{"formula": "SnS₂ (tin disulfide)", "sg": "R3̄m", "xc": "HSE", "theoretical minimum direct band gap [eV]": 2.18, "theoretical band gap with SOC [eV]": 1.96, "theoretical min. direct gap (incl. SOC) [eV]": 2.18, "lab value": "SnS2 (P-3m1): smallest direct gap = 2.88 eV (optical measurement), band gap = 2.22 eV (single crystal, n-type, grown by chlorine vapor transport)"}
{"formula": "Nb₄MoRh₅", "sg": "Pmmm", "xc": "r²SCAN", "electric field gradient Vzz at Mo [×10²¹ V/m²]": 0.91, "EFG asymmetry (Mo)": 0.87, "magnitude of the Mo quadrupole coupling constant [MHz]": 0.486, "position of the highest-frequency peak in the molybdenum NQR spectrum [MHz]": 0.131}
{"formula": "BaMn(AsO₄)₂", "sg": "C2/m", "xc": "r2SCAN+U", "modulus of rigidity [GPa]": 44.5, "Young's modulus E [GPa]": 109, "Poisson's ratio σ": 0.23, "mass per unit volume [g/cm³]": 4.65, "K [GPa]": 57.8, "universal anisotropy index (5G_V/GR + KV/KR − 6)": 0.82}
{"formula": "orthorhombic tin selenide", "sg": "Pnma", "xc": "r2SCAN+rVV10", "exfoliation energy per unit area [meV Å⁻²]": 32.3, "single-layer E_vac − E_VBM (E_vac − EF for a metal) [eV]": 4.658, "2D magnetization M2D of a freestanding layer [μB per nm²]": 0, "theoretical ΔE (lowest direct gap − fundamental gap, free-standing 1L) [eV]": 0.17, "theoretical band gap shift of the free-standing single layer relative to the bulk [eV]": 0.53}
{"formula": "Zr₆CuSb₂", "sg": "P6̄2m", "xc": "r²SCAN", "electric field gradient Vzz at Cu [×10²¹ V/m²]": 0.35, "EFG asymmetry (Cu)": 0.00, "magnitude of the Cu quadrupole coupling constant [MHz]": 1.87, "position of the highest-frequency peak in the copper NQR spectrum [MHz]": 0.934, "electric field gradient Vzz at Sb [×10²¹ V/m²]": 3.05, "EFG asymmetry (Sb)": 0.00}
{"formula": "PtGeS4", "sg": "C2/m", "xc": "r2SCAN+rVV10", "m*e (∥ layers) [mₑ]": 0.50, "electron effective mass for density of states calculations [mₑ]": 2.1, "effective density of states in the conduction band at 300 K [cm⁻³]": 7.6e+19, "energy offset of the second conduction band from the first [eV]": 0.96, "mh* [mₑ]": 0.79, "effective mass of holes within the layers [mₑ]": 0.95}
{"formula": "Ba₆BiSe₂Br₃", "sg": "C2/m", "xc": "r2SCAN+rVV10", "theoretical band-gap energy [eV]": 0.0}
{"formula": "Be₂Ge₂P₃Sb", "sg": "C2", "xc": "r2SCAN+rVV10", "atomic volume [Å³ per atom]": 19}
{"formula": "CaAu₄Zn₂Ga", "sg": "R3̄m", "xc": "r²SCAN", "imaginary part of the interband dielectric function at 0.5 eV": 59, "imaginary part of the interband dielectric function at 0.75 eV": 64, "imaginary part of the interband dielectric function at 1 eV": 47, "imaginary part of the interband dielectric function at 1.25 eV": 29, "imaginary part of the interband dielectric function at 1.5 eV": 20, "imaginary part of the interband dielectric function at 2 eV": 17}
{"formula": "spinel cobalt chromite", "xc": "rev-vdW-DF2", "spin moment at the Co site [μB]": 2.21, "spin moment at the Cr site [μB]": 2.29}
{"formula": "InMoO4", "sg": "P21/c", "case": "at 600 K", "xc": "r2SCAN+U", "median mean free path of heat carriers [nm]": 14, "median vg of heat-carrying phonons [km s⁻¹]": 2.8, "median phonon lifetime (heat-carrying modes) [ps]": 3.9}
{"formula": "BaSrAl2Ge2", "sg": "P-3m1", "xc": "r²SCAN", "resistivity at 300 K with current parallel to a [μΩ·cm]": 93, "c-axis resistivity at 300 K [μΩ·cm]": 260}
{"formula": "Mg5TiIr6", "sg": "Immm", "xc": "r²SCAN", "Ti 3d electron count per atom (filled states)": 2.8, "band center ε_3d − EF of occupied Ti states [eV]": -2.72, "Ir 5d electron count per atom (filled states)": 8.4, "band center ε_5d − EF of occupied Ir states [eV]": -2.27}
{"formula": "La₆RuIrAu₂", "sg": "P2₁/c", "xc": "r²SCAN", "ΔHf [eV/atom]": -0.6}
{"formula": "K₃Y₂BiO₆", "sg": "C2/m", "xc": "r2SCAN shifted to the HSE06 gap with spin–orbit coupling", "index of refraction at 589 nm for light polarized perpendicular to the ab-plane": 1.98, "b-axis refractive index at 589 nm": 2.11, "a-axis refractive index at 589 nm": 2.11}
{"formula": "Y₂Ni₂Rh₅Zn", "sg": "P4/mbm", "xc": "r²SCAN", "electric field gradient Vzz at Y [×10²¹ V/m²]": -3.95, "EFG asymmetry (Y)": 0.22, "electric field gradient Vzz at Ni [×10²¹ V/m²]": 1.50, "EFG asymmetry (Ni)": 0.62, "magnitude of the Ni quadrupole coupling constant [MHz]": 5.88, "position of the highest-frequency peak in the nickel NQR spectrum [MHz]": 3.13}